Calculated properties

crystal; space group; system; theory; remark; result; lab value
Al3Ti2Hf2; #191; -; DFT (PBEsol); -; "lowest optical phonon at the zone centre (negative if imaginary) 101.6 cm⁻¹; resistivity from phonons at 300 K (in the basal plane) 43.66 μΩ cm; resistivity from phonons at 300 K (along c) 14.96 μΩ cm; electron-phonon coupling constant λ 0.255; electrons' mean free path at 300 K 7.723 nm"; -
Sr8Sb5I; #82; -; r²SCAN+rVV10; -; energy of formation -1.4 eV per atom; -
CaAgP; P-62m; La on Ca's site, in the growth that favours it most; r²SCAN with HSE06 band edges; -; formation energy with Fermi level in mid gap 0.79 eV; -
AlGa2Ir2Fe; #129; -; r2SCAN meta-GGA; -; "density 12.43 g/cm³; energy above competing phases 121 meV/atom; cohesive energy 5.18 eV/atom; states at Fermi level 0.41 per eV per atom"; -
BaO3; #41; -; DFT (PBEsol); -; "lowest optical phonon at the zone centre (negative if imaginary) 50.45 cm⁻¹; mean electronic relative permittivity 3.263; mean lattice thermal conductivity at 300 K 2.270 W/(m K); mean lattice thermal conductivity at 300 K with a single isotope of each element 2.272 W/(m K); long-wavelength refractive index (mean over directions) 1.806"; -
Ca2GeSe4; #65; -; SevenNet-l3i5 (machine-learned potential); without LO-TO splitting; top optical phonon 228 cm⁻¹; -
Ag3Ca; #59; -; r2SCAN meta-GGA; -; resistivity times mean free path along worst axis 15.1 ×10⁻¹⁶ Ω m²; -
Fe2SrSe6; #162; -; DFT-LDA; -; "density of states within about 0.2 eV of the Fermi level 0.825 states/eV per atom; spin polarisation near the Fermi level 7.61 %; largest spin moment on one atom 0.832 μB"; -
cubic NiAl(111) deposited on monoclinic Zn3Mo2O9(001); -; -; r²SCAN+rVV10; this method failed a lab check: work of separation; work of separation 2.07 J/m²; -
LiSc3O4; I4/mmm; (100) surface; r²SCAN+rVV10; -; work function 2.8 eV; -
GaPdTeO6; #15; temperature: 300 K; r2SCAN meta-GGA; -; "lattice thermal conductivity 13 W/(m K); isotopically pure lattice thermal conductivity 13 W/(m K); lattice thermal conductivity in 100 nm grains 7.6 W/(m K); lattice thermal diffusivity 4.6 mm²/s; isochoric heat capacity 2.78 MJ/(m³ K); heat capacity weighted anharmonic linewidth percent of frequency 1.1"; -
BiPtAlO6; P-31c; -; r2SCAN meta-GGA; -; "rms displacement at 298 K (O, c) 0.079 Å; rms displacement at 298 K (O, perpendicular to c) 0.070 Å"; -
BePdLaN; #129; -; r2SCAN meta-GGA; -; "permittivity at 633 nm (ε1) 3.5; permittivity at 633 nm (ε2) 6.2"; -
UPt3Rb2S6; #69; -; r2SCAN meta-GGA; -; volume 25 Å³ per atom; volume 24.43 Å³/atom (100 K, diffraction)
InAs(100)/Hf3Si2 interface; -; -; r2SCAN meta-GGA; -; interface energy 0.02 J/m²; -
Sr2PO3N(101) slab; #62; terminated by 2 O over Sr; r2SCAN meta-GGA; -; outer atoms move out from slab middle (O) -0.11 Å; -
CrV6Si; #200; -; r2SCAN meta-GGA; -; net moment 0.0 μB per atom; -
Zr2Pd4Cu3; C2/m; -; r2SCAN meta-GGA; -; energy of formation -0.5 eV per atom; -
In3NPAs; #44; -; MN15-L; -; computed band gap 0.0 eV; -
Ca4Zn3FeSi8O24; P1; -; r²SCAN+U; -; "energy above hull 8 meV/atom; density 3.80 g/cm³"; -
monoclinic Mo2ZrO8; #15; uniaxially strained by -1% along [100]; DFT (PBEsol); -; "lowest optical phonon at the zone centre (negative if imaginary) 65.95 cm⁻¹; mean electronic relative permittivity 4.932; long-wavelength refractive index (mean over directions) 2.221"; -
Co3RhTe8; C2/m; -; r²SCAN+rVV10; -; "plasma frequency 4.04 eV; rms Fermi velocity 5.75 ×10⁵ m/s; resistivity times mean free path 18.5 ×10⁻¹⁶ Ω m²; lowest plasma frequency 3.05 eV; highest plasma frequency 4.60 eV; resistivity times mean free path along best axis 14.5 ×10⁻¹⁶ Ω m²"; -
MnP-type NiGe; -; +0.8% isotropic strain within the (010) plane; HSE06 hybrid DFT; -; lowest optical phonon at the zone centre (negative if imaginary) 108.9 cm⁻¹; -
BiY3S6; #148; temperature: 300 K; r²SCAN+rVV10; -; "cubic forces at classical thermal displacements percent of harmonic 18; four phonon percent of heat carrying phonons scattering 5; tunnelling percent of conductivity 9"; -
Cs2Ni(SO4)2·6H2O; P21/c; -; r²SCAN+U; -; "nearest neighbours (H–O) 0.98 Å; nearest neighbours (S–O) 1.48 Å; nearest neighbours (Ni–O) 2.04 Å; nearest neighbours (Cs–O) 3.05 Å"; -
ZnMgSe2(11-20) slab; #160; terminated by ZnMgSe2 over ZnMgSe2; r²SCAN+rVV10; -; tensile surface stress averaged over directions 0.3 N/m; -
TiNF; #59; -; r²SCAN+rVV10; -; "electron mass (along b) 0.48 m_e; electron mass (along a) 0.54 m_e"; -
TiLaKO4; #129; -; r2SCAN meta-GGA; -; "density 4.85 g/cm³; energy above competing phases -23 meV/atom; cohesive energy 6.24 eV/atom"; -
SnNd2Te; #141; -; r2SCAN meta-GGA; -; volume 33 Å³ per atom; -
zinc blende BN; -; [110]–[001] shear strain: +1.5%; DFT (PBEsol); -; lowest optical phonon at the zone centre (negative if imaginary) 1026 cm⁻¹; -
La2Ni4GaSb3; P-4m2; -; r2SCAN meta-GGA; -; "field gradient Vzz (La) -3.47 ×10²¹ V/m²; field gradient's asymmetry (La) 0.72; quadrupole coupling size (La) 17.3 MHz; highest NQR line (La) 3.50 MHz; field gradient Vzz (Ga) -7.08 ×10²¹ V/m²; field gradient's asymmetry (Ga) 0.00"; -
Al2Cu2Se3S; #5; vanadium substitutional on copper; r²SCAN with HSE06 band edges; -; "unpaired electrons (charge +2) 2; unpaired electrons (charge +1) 3; unpaired electrons (charge 0) 4"; -